Calculated properties

At the r2SCAN meta-GGA level, diffusion of interstitial Fe in In2O3 (bixbyite, q=+2, unpaired electrons: 4) (remark: this method missed its lab check) shows an activation energy for 3D migration of 0.70 eV.
At the r²SCAN+rVV10 level, a-(SiO2)0.22(ZrO2)0.18(ZnO)0.06(TeO2)0.54 (remark: a learned potential made the glass; this method failed its lab check; its conductivities tend to be low) shows an Allen-Feldman thermal conductivity at 300 K of 0.528 W/m-K and a thermal diffusivity α at 300 K of 0.262 mm²/s.
At the mTASK level, Ga2Ba2O5 [Imma] shows a calculated Eg (direct) of 2.770 eV.
At the DFT (PBEsol) level, sulvanite-type TaCu3S4 shows a cell volume per atom of 20 Å³/atom.
At the r²SCAN with HSE06 band edges level, Va_S in MgNa6S4 [P63mc] (site 2b at 1/3 2/3 0.06, in the growth that favours it most) (remark: further charges may be stable) shows a ΔHf (EF = E_VBM + Eg/2) of 0.22 eV.
According to DFT-LDA, Mn2Ga3 [P-3m1] (no spin) has a near-Fermi-level density of states (DOS, window half-width ≈ 0.4 eV) of 1.258 states/eV per atom.
According to r2SCAN meta-GGA, the (103) surface of MnIrAl2 [P4/mmm] has a surface energy σ of 1.8 J/m2.
According to r²SCAN+rVV10, Rb2Pu2Br7 [Cmmm] has a Pu magnetic moment of 5.24 μ_B.
At the r2SCAN meta-GGA level, ordered AgAlSe0.5S1.5 [C2] (at 300 K) shows a 50% quantile of the κL-weighted phonon frequency distribution for a 100 nm grain size of 44 cm^-1 and a 90% quantile of the κL-weighted phonon frequency distribution for a 100 nm grain size of 301 cm^-1.
At the r2SCAN meta-GGA level, a (3 3 1) slab of CuPd6Sb [Fm-3m] shows a surface energy σ of 1.5 J/m2.
At the DD-RSH-CAM level, AlBN2 [P-4m2] (at 2.5 GPa) shows a calculated Eg (direct) of 5.253 eV.
According to r2SCAN meta-GGA, ZnCo2Y2 [Immm] has a plasma frequency ωp of 3.68 eV, a root mean square (RMS) electron velocity on the Fermi surface of 4.12 ×10⁵ m/s, a ρ·λ of 16.2 ×10⁻¹⁶ Ω m², a plasma frequency along the direction where it is lowest of 3.11 eV, a ħω_p (max) of 4.19 eV and a ρλ along the most favorable axis of 13.2 ×10⁻¹⁶ Ω m².
At the r²SCAN0 level, MgCd3Hg2Te6 [C2] shows a calculated Eg (direct) of 2.028 eV.
According to r2SCAN meta-GGA, Ga4Ba7Ge9 [Fmm2] has a NN Ga–Ge separation of 2.45 Å and a NN Ba–Ge separation of 3.35 Å.
According to r²SCAN+rVV10, Na2Mo3Te3O16 [C2] has a calculated E_gap of 2.7 eV. In the lab, it shows a band gap of 2.95 eV.
According to r²SCAN+rVV10, Mg3ZnTe4 [I-42m] has a cell volume per atom of 32 Å³/atom.
According to r²SCAN+rVV10 with HSE06 band edges, orthorhombic ScSi(010)/enargite Cu3AsS4(010) (remark: this method failed a lab check: a barrier's change between two metals on one substrate) has a barrier height ΦBn of 0.50 eV and a barrier height ΦBp of 0.47 eV.
At the r2SCAN meta-GGA level, ZnSr2S3 [Pnma] (at 600 K) shows a lattice thermal conductivity κL of an individual 100 nm crystallite along the a axis of 0.83 W/m-K, a phonon thermal conductivity in the b direction inside one 100 nm grain of 1.3 W/m-K and a c-axis lattice thermal conductivity of a single 100 nm grain of 0.76 W/m-K.
At the RPA@r²SCAN level, Sc2SbS [R-3m] shows a ΔHf of -1.5 eV per atom.
At the r2SCAN meta-GGA level, the 119Sn nuclear gamma resonance (NGR) spectrum of V4SnSe8 [F-43m] shows a δIS (Sn, rel. to CaSnO3 or SnO2) of 1.99 mm/s.
At the r2SCAN meta-GGA level, RuPS [P21/c] shows a ΔE_hull of 92 meV per atom, a cohesion energy of 4.90 eV per atom and a D_calc of 6.04 g/cm3. As measured, it has a density of 6.04 g/cm³ (arsenopyrite type, 298 K, X-ray density).
At the r2SCAN meta-GGA level, La2Pd2SbAs [P-6m2] (remark: metallic, and in good metals electrons carry most of the heat) shows a Pugh ratio (K/G) of 2.57, a vl of 4.15 km s⁻¹, a transverse acoustic velocity of 2.10 km s⁻¹, an average sound velocity of 2.35 km s⁻¹, a T_Debye of 243 K and a minimum lattice thermal conductivity of 0.56 W/m-K.
According to HSE06 hybrid DFT, the (Al_Si + Si_Hf) complex in HfSiO4 [I41/amd] (remark: Al_Si–Si_Hf can rearrange into a lower defect; shallow levels aren't counted) has a q_min (most negative stable charge) of -3 e.
According to r²SCAN+rVV10, PdRb2CsCl5 [P4/mbm] has an average net Bader charge per Cs atom of 0.88 e, an average net Bader charge per Rb atom of 0.85 e, an average net Bader charge per Pd atom of 0.64 e and an average net Bader charge per Cl atom of -0.65 e.
According to PET-MAD-S 1.6 (machine-learned potential), GaLa [Pm-3m] has a cell volume per atom of 27 Å³/atom.
At the r2SCAN meta-GGA level, WYBaNaO6 [F-43m] shows a ΔE_hull of 44 meV per atom, a cohesion energy of 6.16 eV per atom, a D_calc of 6.15 g/cm3 and a SOC-corrected formation energy of -2.929 eV per atom.
According to r²SCAN+rVV10, ordered SrTe0.8Se0.2 [I4/mmm] (at 600 K) has a 50% thermal conductivity accumulation frequency of 52 cm^-1 and a 90% thermal conductivity accumulation frequency of 93 cm^-1.
At the SCAN0 level, La3AsS3 [P21/m] (-1.6% uniaxial strain along [001]) shows a calculated Eg (direct) of 1.659 eV.
At the r2SCAN meta-GGA level, Sc2Rh4ZnIn [R-3m] shows an unscreened Drude plasma energy of 4.26 eV, a minimum Drude plasma frequency over polarization directions of 4.19 eV, a lowest plasmon energy of 13.22 eV, a Q_LSP (−ε′/ε″) at 633 nm of 0.41, a solar absorptance at zero transmittance of 43 % and a visible light transmittance of a 10 nm film of 34 %.
At the r²SCAN with HSE06 band edges level, S on As's site in FeSi4As4 [P1] (site 1a at 0.16 0.02 0.31, in the growth that favours it most) shows a formation energy (charge +1, Fermi level at VBM) of -0.20 eV, a formation energy (charge 0, Fermi level at VBM) of 1.51 eV and a formation energy (charge -1, Fermi level at VBM) of 3.50 eV.
At the r2SCAN meta-GGA level, orthorhombic RhLaO3 shows a r2SCAN electronic dielectric constant of 9.74.
At the r²SCAN+U level, Pu4CaO12 [C2/m] shows a ΔE_hull of 177 meV per atom and a D_calc of 7.30 g/cm3.